Crystal & Symmetry & Case & Method & Remark & Result & observed \\
\hline
ZrGe$_2$C$_3$ & Imm2, No. 44 & - & EV93 & - & hole mass (harmonic mean over directions) 0.686 m_e & - \\
tetragonal calcium titanium trioxide & - & -2.25% axial strain in the [001] direction & r2SCAN & - & hole mass (harmonic mean over directions) 1.890 m_e; energy relative to the unstrained cell 6.268 meV/atom; uniaxial stress, positive in tension -7.948 GPa & - \\
W$_4$Se$_5$STe$_2$ & Cm, No. 8 & - & rVV10 & doubtful & hole mass (harmonic mean over directions) 0.653 m_e & - \\
Mo$_2$PbBaO$_8$ & I$\bar{4}$, No. 82 & - & PBEsol & - & hole mass (harmonic mean over directions) 2.551 m_e; shear modulus (Hill average) 21.83 GPa; Young's modulus (Hill average) 59.21 GPa; highest zone-centre vibration of the computed cell 884.7 cm⁻¹; energy of mixing from PbMoO4 and BaMoO4 in the I41/a structure 5.124 meV/atom; Poisson's ratio (Hill average) 0.356 & - \\
Rb2NaNbO4 & I-42m & - & HSE06 & doubtful & hole mass (harmonic mean over directions) 2.779 m_e & - \\
2H-tungsten(IV) sulfide & P6$_3$/mmc, No. 194 & +3.6% shear deformation between [11$\bar{2}$0] and [1$\bar{1}$00] & r2SCAN+D3(BJ) & - & hole mass (harmonic mean over directions) 0.642 m_e; energy relative to the unstrained cell 7.207 meV/atom; shear stress 3.564 GPa & WS2 (single-layer 2H, P63/mmc): hole mass = 0.45 m_e (monolayer, doped, 85 K, ARPES) \\
TiS$_2$Br$_2$ & C2/m, No. 12 & - & r2SCAN+D3(BJ) & - & hole mass (harmonic mean over directions) 2.689 m_e; highest zone-centre vibration of the computed cell 592.6 cm⁻¹ & - \\
BaSb$_2$As$_2$O$_{11}$ & R$\bar{3}$m, No. 166 & - & r2SCAN & - & hole mass (harmonic mean over directions) 2.176 m_e & - \\
CaLi$_4$Sb$_2$ & R$\bar{3}$m, No. 166 & - & PBEsol & - & hole mass (harmonic mean over directions) 0.265 m_e; shear modulus (Hill average) 27.90 GPa; Young's modulus (Hill average) 65.58 GPa; elastic constant C11 83.32 GPa; elastic constant C12 13.80 GPa & - \\
RhCsSe$_2$ & P$\bar{3}$m1, No. 164 & - & HLE17 & - & hole mass (harmonic mean over directions) 1.551 m_e & - \\
AcKCl$_4$ & Imma, No. 74 & - & PBEsol & - & hole mass (harmonic mean over directions) 1.437 m_e; energy relative to the P4/mmm order 13.76 meV/atom & - \\
InScN$_2$ & I4$_1$/amd, No. 141 & - & r2SCAN & - & hole mass (harmonic mean over directions) 0.566 m_e & - \\